Computed values

PET-OMAD-S (machine-learned potential) gives NbAl (P21/m) a lowest zone-centre optic mode frequency (negative when imaginary) of 144.8 cm^-1, a coefficient of linear expansion at 300 K averaged over the three principal axes of 8.053 ppm/K, a macroscopic Grüneisen parameter at 300 K of 1.472, a heat capacity Cp at 300 K of 45.28 J/(mol K) and a standard entropy at 298.15 K of 52.74 J/(mol K).

PBEsol+DMFT predicts that HfTi₂N₂ (Immm) has an electronic specific heat coefficient of 5.750 mJ/(mol K²).

r2SCAN+U+rVV10 predicts that Fe(AsF₃)₂(AsF₆)₂ (P2₁/c) has a phonon entropy at 50 K of 87 J/(mol K), a phonon entropy at 100 K of 209 J/(mol K), a phonon entropy at 200 K of 419 J/(mol K), a phonon entropy at 298 K of 584 J/(mol K), a phonon entropy at 600 K of 934 J/(mol K) and a phonon entropy at 1000 K of 1214 J/(mol K).

r2SCAN+rVV10 gives Ag₂AlTe₃ (Cc) a Cv (T = 50 K) of 72.6 J/(mol K), a Cv (T = 100 K) of 111.6 J/(mol K), a Cv (T = 200 K) of 136.2 J/(mol K), a Cv (T = 298 K) of 143.4 J/(mol K), a Cv (T = 600 K) of 148.2 J/(mol K) and a Cv (T = 1000 K) of 148.8 J/(mol K).

r2SCAN meta-GGA gives BaCa2Zn2Ge2 (R-3m) an energy above the ground-state hull of 122 meV atom⁻¹, a cohesive energy of the solid of 2.90 eV atom⁻¹, a D(EF) of 0.36 per eV per atom, a γ_bare of 5.88 mJ/(mol K²) and a ρ of 4.68 g/cm3.

r2SCAN meta-GGA predicts that Mg₂Sn₃O₈ (C2/m) has a Cv (T = 50 K) of 27 J/(mol K), a Cv (T = 100 K) of 83 J/(mol K), a Cv (T = 200 K) of 186 J/(mol K), a Cv (T = 298 K) of 243 J/(mol K), a Cv (T = 600 K) of 299 J/(mol K) and a Cv (T = 1000 K) of 315 J/(mol K).

PBEsol+DMFT predicts that LuCoC₂ (P4/nmm) has an electronic specific heat coefficient of 2.136 mJ/(mol K²). Measurements on LuCoC2 (Amm2) find a Sommerfeld coefficient of 5.92 mJ/(mol K²) (from 1.7 to 7.7 K, from the heat capacity, on a single crystal).

r2SCAN+rVV10 predicts that RuBr2Cl (Amm2) has an energy above the ground-state hull of 7 meV atom⁻¹, a cohesive energy of the solid of 3.28 eV atom⁻¹, a D(EF) of 0.61 per eV per atom, a γ_bare of 5.76 mJ/(mol K²) and a ρ of 4.93 g/cm3.

r2SCAN meta-GGA predicts that amorphous Fe₆₁B₃₁Zr₈ (remark: a learned potential made the glass) has a vibrational contribution to the entropy at 300 K of 2.77 k_B per atom and a zero-point energy per atom of 54.7 meV atom⁻¹.

r2SCAN meta-GGA predicts that Nb₆WSn (Pm3̄) has an energy above the ground-state hull of 10 meV atom⁻¹, a cohesive energy of the solid of 6.36 eV atom⁻¹, a D(EF) of 0.59 per eV per atom, a γ_bare of 11.20 mJ/(mol K²), a ρ of 9.84 g/cm3 and a SOC-corrected formation energy of -0.127 eV atom⁻¹.

r2SCAN+rVV10 gives BaAgTe₂ (P4/nmm) an energy above the ground-state hull of 37 meV atom⁻¹, a cohesive energy of the solid of 3.69 eV atom⁻¹, a D(EF) of 0.12 per eV per atom, a γ_bare of 1.12 mJ/(mol K²), a ρ of 6.67 g/cm3 and a SOC-corrected formation energy of -1.082 eV atom⁻¹.

r2SCAN meta-GGA gives Ba₃Al₄ (Immm) an energy above the ground-state hull of 78 meV atom⁻¹, a cohesive energy of the solid of 3.14 eV atom⁻¹, a D(EF) of 0.74 per eV per atom, a γ_bare of 12.25 mJ/(mol K²) and a ρ of 3.46 g/cm3.

PBEsol+DMFT predicts that Cr₄In (I4/m) has an electronic specific heat coefficient of 17.070 mJ/(mol K²).

r2SCAN meta-GGA predicts that Y2Ir2Cu (Immm) has an energy above the ground-state hull of 0.0 meV atom⁻¹, a cohesive energy of the solid of 5.99 eV atom⁻¹, a D(EF) of 0.56 per eV per atom, a γ_bare of 6.55 mJ/(mol K²), a ρ of 10.66 g/cm3 and a SOC-corrected formation energy of -0.704 eV atom⁻¹.

PET-OMAD-S (machine-learned potential) predicts that InGaV₂O₈ (C2/m) has a coefficient of linear expansion at 300 K averaged over the three principal axes of 4.130 ppm/K, a macroscopic Grüneisen parameter at 300 K of 0.436, a heat capacity Cp at 300 K of 221.5 J/(mol K) and a standard entropy at 298.15 K of 224.3 J/(mol K).

r2SCAN+U predicts that KCaUCl₆ (P3̄1c) has a phonon entropy at 50 K of 72.9 J/(mol K), a phonon entropy at 100 K of 162.9 J/(mol K), a phonon entropy at 200 K of 290.7 J/(mol K), a phonon entropy at 298 K of 375.3 J/(mol K), a phonon entropy at 600 K of 528.3 J/(mol K) and a phonon entropy at 1000 K of 641.7 J/(mol K).

r2SCAN meta-GGA gives Zr2CuAl2 (C2/m) an energy above the ground-state hull of 48 meV atom⁻¹, a cohesive energy of the solid of 4.95 eV atom⁻¹, a D(EF) of 0.46 per eV per atom, a γ_bare of 5.35 mJ/(mol K²) and a ρ of 5.52 g/cm3.

r2SCAN+U predicts that K₃Cu₂InF₉ (C2/m) has an energy above the ground-state hull of 54 meV atom⁻¹, a D(EF) of 0.05 per eV per atom, a γ_bare of 1.6 mJ/(mol K²) and a ρ of 4.05 g/cm3.

PBEsol+DMFT predicts that Nb₆VAl (Pm3̄) has an electronic specific heat coefficient of 22.528 mJ/(mol K²).

r2SCAN meta-GGA gives Na₄Si₂₃ (Pm3̄n) an energy above the ground-state hull of 28 meV atom⁻¹, a cohesive energy of the solid of 4.13 eV atom⁻¹, a D(EF) of 0.29 per eV per atom, a γ_bare of 18.4 mJ/(mol K²) and a ρ of 2.31 g/cm3. Measurements on it find a density of 2.27 g/cm³ (type I clathrate, powder).

PBEsol, harmonic, at constant volume predicts that CuAu-ordered GaSb₀.₅As₀.₅ (P4̄m2) (element: Sb) has a PBEsol harmonic phonon heat capacity CV at 298 K of 47.2 J/(mol K).

r2SCAN+rVV10 gives CaLa2O2 (I4/mmm) an energy above the ground-state hull of 123 meV atom⁻¹, a cohesive energy of the solid of 5.72 eV atom⁻¹, a D(EF) of 0.51 per eV per atom, a γ_bare of 6.05 mJ/(mol K²) and a ρ of 3.87 g/cm3.

r2SCAN+rVV10 gives antiperovskite La₃InO (Pm3̄m) an energy above the ground-state hull of 0.0 meV atom⁻¹, a cohesive energy of the solid of 5.26 eV atom⁻¹, a D(EF) of 0.52 per eV per atom, a γ_bare of 6.10 mJ/(mol K²) and a ρ of 7.01 g/cm3.

r2SCAN meta-GGA predicts that Ir₂Si (Pnma) has an energy above the ground-state hull of 75 meV atom⁻¹, a cohesive energy of the solid of 6.80 eV atom⁻¹, a D(EF) of 0.45 per eV per atom, a γ_bare of 3.15 mJ/(mol K²), a ρ of 16.98 g/cm3 and a SOC-corrected formation energy of -0.463 eV atom⁻¹. Experimentally, it has a density of 17.066 g/cm³ (X-ray).